Formula	Space group	Case	lab value	Method	Remark	Result
YPtSb(110) [F-43m] covered by TbNiSb(110) [F-43m]	-	-	-	r2SCAN+rVV10 with HSE06 band edges	4f levels left out	valence band offset ΔEv (positive if lower in YPtSb) -0.60 eV; conduction band offset ΔEc (positive if lower in YPtSb) -0.80 eV
CdF2(110) [Fm-3m] with a TiSi2(021) [Cmcm] overlayer	-	-	-	r2SCAN+rVV10	this method failed a lab check: work of separation	work of separation 1.06 J/m²
CeIr2Si	No. 141	-	-	r²SCAN	-	Ce 5d partial density of states at the Fermi level per eV per Ce atom 0.23; Ce 4f partial density of states at the Fermi level per eV per Ce atom 1.91; Ir 5d partial density of states at the Fermi level per eV per Ir atom 0.22; Si 3p partial density of states at the Fermi level per eV per Si atom 0.13
P-3m1 SiTe2(0001) on P-1 HfZrO4(101) [baddeleyite (-101)], fit 3	-	-	-	r2SCAN+rVV10	-	shortest distance across the interface 2.01 Å; interface dipole barrier -0.204 eV
beta-K2CO3	C2/c	Ag on K's site, site 4e at 0 0.33 0.25	-	r2SCAN with HSE06 band edges	-	donor level (+1/0) above Ev 1.61 eV; donor level (+1/0) below Ec 4.19 eV; transition level (0/-2) above Ev 4.20 eV; transition level (0/-2) below Ec 1.59 eV
CuZn2WO6	No. 1	-	-	r²SCAN	-	VB1–VB2 splitting in the spin channel of the VBM 0.26 eV
TlFe2SnCl8	P1	-	-	r2SCAN+U+rVV10 shifted to the HSE06 gap	-	refractive index (589 nm, 58° from c) 1.97; refractive index (589 nm, 42° from c) 2.00; principal refractive index at 589 nm (19° from a) 2.04
La3Ni4Ga7	No. 12	-	-	r²SCAN	-	Drude plasma energy ħΩ_p 3.02 eV; root-mean-square Fermi velocity 3.38 ×10⁵ m/s; bulk resistivity × electron mean free path 19.9 ×10⁻¹⁶ Ω m²; ωp,min 2.23 eV; maximum Drude plasma frequency 3.54 eV; ρ × λ (best axis) 15.1 ×10⁻¹⁶ Ω m²
stibivanite-2O (VSb2O5)	-	-	volume 14.77 Å³/atom (diffraction)	r2SCAN+U	-	volume 15.1 Å^3/atom
Pd3CuS	No. 4	-	-	r²SCAN	-	copper electric field gradient (Vzz) 2.25 ×10²¹ V/m²; Cu quadrupolar asymmetry parameter ηQ 0.69; magnitude of CQ(Cu) 11.9 MHz; highest Cu NQR frequency 6.43 MHz; sulfur electric field gradient (Vzz) -4.52 ×10²¹ V/m²; S quadrupolar asymmetry parameter ηQ 0.52
La2Be2GeO7	P-421m	at 600 K	-	r²SCAN	-	κph ∥ a 3.5 W/m·K; κ_lat (b axis) 3.5 W/m·K; κ_lat (c axis) 3.5 W/m·K
K2AgVSe4	No. 70	-	-	r2SCAN and r2SCAN+rVV10	has imaginary modes	wavenumber of the highest-lying longitudinal polar phonon 374 cm^-1
Cd3ZnSe4	No. 160	under 3 GPa pressure	-	Stillinger-Weber (force field)	-	lowest zone-center optical phonon frequency (negative if imaginary) 50.23 cm^-1
Nb2VN3	No. 8	uniaxially strained by +1.2% along [100]	-	MACE-MPA-0 (machine-learned potential)	-	ΔE vs. the undeformed cell 1.533 meV atom⁻¹; σ (uniaxial, tension positive) 4.067 GPa
Ca4SbS2	Cmcm	-	-	r2SCAN+rVV10	-	hole effective mass along b 1.8 m_0; hole effective mass along the a axis 3.9 m_0; hole effective mass along the c axis 4.8 m_0
PbSi2CGe2	No. 44	-	-	r²SCAN	-	lowest zone-center optical phonon frequency (negative if imaginary) 47.94 cm^-1
ScZrRuRh	No. 216	-	-	GGA-PBEsol	doubtful	average electron speed at the Fermi level 4.033 10⁵ m/s
Li2MgNbO2F3	No. 44	temperature: 300	-	Boltzmann equation in PET-MAD, on a structure that the potential relaxed and DFT didn't	-	directionally averaged lattice contribution to the thermal conductivity at 300 K (MLFF + BTE) 4.50 W/m·K; average lattice thermal conductivity without isotope scattering at 300 K from the Boltzmann transport equation with a machine-learned interatomic potential 4.53 W/m·K; mean relative phonon linewidth at 300 K (BTE, machine-learning potential) 3.23 %; proportion of lattice thermal conductivity due to interband phonon tunnelling at 300 K (Boltzmann transport, machine-learned interatomic potential) 13.74 %; four-phonon scattering rate normalized to the total rate for heat-carrying phonons at 300 K (BTE with MLP force constants) 18.2 %; phonon mean free path at 50% cumulative lattice thermal conductivity at 300 K (BTE, machine-learning potential) 7.3 nm
RuCo4	I4/m	-	-	PBEsol+DMFT	-	long-time d-shell moment in the paramagnet (maximum over sites) 0.462 μ_B; max. d-shell μ_inst 1.552 μ_B; mass enhancement m*/m 1.740
Cu2CoO4	Fd-3m	-	-	r2SCAN+U+rVV10	-	net spin moment 0.14 Bohr magnetons per atom
ErSi/AlN(0001) Schottky junction	-	-	-	r2SCAN with HSE06 band edges	this method failed its lab check; 4f levels left out	Ec − EF at the interface 2.06 eV; EF − Ev at the interface 3.54 eV
Ag3NiF7	No. 12	-	-	r2SCAN+U	-	convex hull distance ΔE_hull 55 meV atom⁻¹; crystal density 5.80 g/cm^3
Sr2SnS4	No. 40	S vacancy (V_S), 4b position, fractional coordinates 0.25, 0.07, 0.81, optimal growth conditions for forming the defect	-	r2SCAN+rVV10 with HSE06 band edges	further charges may be stable	defect formation energy of the +2 charge state for EF at the valence band edge -1.26 eV; defect formation energy of the +1 charge state for EF at the valence band edge 0.12 eV; defect formation energy of the 0 charge state for EF at the valence band edge 1.24 eV
Hf6ON	No. 163	-	-	r²SCAN	-	N(EF) 0.61 per eV per atom
SrAu4Ga8Si	No. 99	-	-	r²SCAN	-	n(Au 5d) per atom summed over filled states 9.5; occupied Au 5d band center relative to the Fermi level -5.67 eV; n(Ga 4s) per atom summed over filled states 1.2; occupied Ga 4s band center relative to the Fermi level -6.32 eV; n(Ga 4p) per atom summed over filled states 2.1; occupied Ga 4p band center relative to the Fermi level -3.89 eV
La4SiPSe2	P2/m	-	-	r2SCAN+rVV10	-	K0 70 GPa
BaTiO3(110) [P4mm] with a Ge4As2Te7(0001) [R-3m] overlayer	-	-	-	r2SCAN+rVV10	-	work of separation 0.336 J/m²; shortest distance across the interface 2.80 Å
2H-NbSe2	No. 194	-	-	r2SCAN+rVV10	-	density of states within about 0.2 eV of the Fermi energy 0.926 states/eV per atom
wurtzite GaN	-	Be–P complex (Be_Ga–P_N)	-	r²SCAN	Be_Ga–P_N can rearrange into a lower defect	lowest energy found relative to the nearest-neighbour configuration for defects 3.23 Å apart in charge state -1 0.52 eV; lowest energy found relative to the nearest-neighbour configuration for defects 3.73 Å apart in charge state -1 0.40 eV; lowest energy found relative to the nearest-neighbour configuration for defects 3.74 Å apart in charge state -1 0.37 eV; lowest energy found relative to the nearest-neighbour configuration for defects 4.54 Å apart in charge state -1 0.27 eV
P4/nmm PrOCl(001) on Fd-3m ZnRh2O4(100)	-	-	-	r2SCAN+rVV10 with HSE06 band edges	4f levels left out	valence band offset ΔEv (positive if lower in ZnRh2O4) -1.12 eV; conduction band offset ΔEc (positive if lower in ZnRh2O4) 1.84 eV
Ir2CrGa	I4/mmm	-	-	r²SCAN	-	shear elastic modulus 126 GPa; Young's modulus of elasticity 324 GPa; Poisson ratio (ν) 0.29; crystal density 15.3 g/cm^3; K 253 GPa; universal anisotropy factor AU 0.54
Ta3AlB4	No. 47	-	-	r²SCAN	-	aluminum electric field gradient (Vzz) -0.30 ×10²¹ V/m²; Al quadrupolar asymmetry parameter ηQ 0.81; magnitude of CQ(Al) 1.08 MHz; highest Al NQR frequency 0.294 MHz